Simulation summary

Crystal  Space group  Case  Theory  Result  observed
tetragonal TbTc2Si2  I4/mmm  -  DFT-r2SCAN  formation energy -0.67 eV per atom  -
tetragonal Cs3Sr2Al10Ge2(001) slab  I4/mmm  -  r²SCAN+rVV10  surface energy 0.10 J/m²  -
tetragonal RbIn3S4  I422  -  r²SCAN+rVV10  density 4.50 g/cm³; energy above competing phases 90 meV/atom; cohesive energy 3.49 eV/atom  -
rhombohedral SrLaH6  R-3m  -  DFT-r2SCAN  magnetic moment 0.00 μB per atom  -
tetragonal TaNi2Si2  I4/mmm  -  DFT-r2SCAN  density 9.31 g/cm³; energy above competing phases 103 meV/atom; cohesive energy 5.84 eV/atom; states at Fermi level 0.44 per eV per atom  -
layered LiCoO2  R-3m  at 3 GPa  DFT-PBEsol  lowest optical phonon at the zone centre (negative if imaginary) 259.3 cm⁻¹; mean lattice thermal conductivity at 300 K 32.82 W/(m K); lattice thermal conductivity across the c axis at 300 K 44.83 W/(m K); lattice thermal conductivity along the c axis at 300 K 8.800 W/(m K); mean lattice thermal conductivity at 300 K with a single isotope of each element 33.43 W/(m K)  LiCoO2 (R-3m) at ambient pressure: thermal conductivity 4 W/(m K) (polycrystal, 280 K, steady-state)
tetragonal Y4Ir3Cl2  I4/mmm  -  r²SCAN+rVV10  density 8.91 g/cm³; cohesive energy 6.08 eV/atom; states at Fermi level 0.331 per eV per atom  -
rhombohedral Y2TiAl3  R-3m  wavelength: 555, thickness: 10  DFT-PBEsol  least plasma energy over polarisations 2.47 eV; ratio of the second-greatest to the greatest of the three principal plasma energies 0.95; reflectance at 555 nm 55 %; plasmonic quality −ε1/ε2 at 555 nm 0.13; lightness L* 79; redness a* 1  -